Calculated properties

compound & space group & case & theory & remark & result & experiment \\
\hline
HfFeIr$_{2}$ & P4/mmm & - & r²SCAN & doubtful: it relaxed to a cell whose proportions differ from the given one's by over 8% & K$_{0}$ 238 GPa & - \\
Li$_{4}$BeO$_{3}$ & Cc & - & r²SCAN & - & average atomic basin volume of lithium from Bader analysis 3.0 Å³; average atomic basin volume of beryllium from Bader analysis 1.6 Å³; average atomic basin volume of oxygen from Bader analysis 18.3 Å³ & - \\
PtCs$_{2}$Cl$_{3}$F & No. 38 & - & r2SCAN+rVV10 & - & mean net atomic charge of Cs from Bader analysis 0.88 e; mean net atomic charge of Pt from Bader analysis 0.66 e; mean net atomic charge of Cl from Bader analysis -0.56 e; mean net atomic charge of F from Bader analysis -0.73 e & - \\
MgPd$_{2}$Te$_{6}$ & R-3 & - & r2SCAN+rVV10 & - & shear elastic modulus 7 GPa; Young's modulus 21 GPa & - \\
AlW3O8 & P-1 & - & r2SCAN+U shifted to the HSE06 gap & - & computed onset energy in excess of the band gap E$_{g}$ 0.35 eV; threshold energy for direct absorption of 10 per micrometer 2.08 eV; linear absorption coefficient (direct transitions, 589 nm) 11 per μm; η$_{max}$ of an ideal 0.5 μm thick solar cell (direct transitions only) 21.1 % & - \\
potassium calcium carbonate fluoride (KCa(CO$_{3}$)F) & P-6m2 & - & r²SCAN & signs depend on the cell's orientation & piezo coefficient d22 -3.7 pC/N & - \\
CrPO4 & Imma & - & r2SCAN+U & - & volume per atom 12 Å^3/atom & volume 11.74 Å³/atom (diffraction) \\
Fe$_{7}$Si$_{4}$O$_{16}$ & P2$_{1}$/c & - & PBEsol+DMFT at 600 K & - & relative spectral weight of the magnetic ions at the poorer edge of that gap 0.00 % & - \\
MgSc$_{2}$I$_{6}$ & C2/m & - & r2SCAN+rVV10 & - & V$_{zz}$(Mg) 0.31 ×10²¹ V/m²; EFG asymmetry (Mg) 0.34; magnitude of the Mg quadrupole coupling constant 1.49 MHz; highest pure quadrupole resonance frequency of magnesium 0.438 MHz; V$_{zz}$(Sc) 1.18 ×10²¹ V/m²; EFG asymmetry (Sc) 0.88 & - \\
Ti$_{0.5}$V$_{0.5}$O$_{2}$ & C2/m & randomly substituted solid solution & r2SCAN+U & - & formation energy from the elements -2.9 eV per atom & - \\
C18H24N6O6S2 & P-1 & - & r2SCAN+rVV10 & - & per-atom electron population of the occupied N(2p) states 4.2; occupied N 2p band center relative to the valence band maximum -5.47 eV; per-atom electron population of the occupied S(3p) states 1.4; occupied S 3p band center relative to the valence band maximum -6.76 eV & - \\
Ca4MgSe5 & R-3m & - & HSE & - & computed minimum direct band gap 3.85 eV; computed energy gap including spin-orbit interaction 2.87 eV; computed minimum direct band gap with spin-orbit coupling 3.72 eV & - \\
La$_{8}$PtAs$_{3}$Te$_{4}$ & R-3m & - & r2SCAN+rVV10 & - & volume per atom 31 Å^3/atom & - \\
LaPdPtAl & P-6m2 & - & r²SCAN & - & λ at the reflectance dip 500 nm; dip reflectance 35 % & - \\
ZnGa$_{2}$Se$_{3}$S & Cm & - & HSE & - & mass density 4.781 g/cc; mean nearest-neighbor separation 2.367 angstrom; unit-cell parameter a 7.691 angstrom; length of lattice vector b 7.608 angstrom; unit cell dimension c 6.774 angstrom; conventional-cell β 123.9 ° & - \\
K$_{2}$GaH$_{5}$ & P4/mmm & - & GGA-PBEsol & - & hole effective mass m$_{h}$* harmonically averaged over directions 0.650 m0; Voigt–Reuss–Hill shear modulus 15.29 GPa; Hill Young's modulus E$_{H}$ 37.11 GPa; elastic constant C$_{11}$ 42.45 GPa; elastic constant C$_{12}$ 1.40 GPa & - \\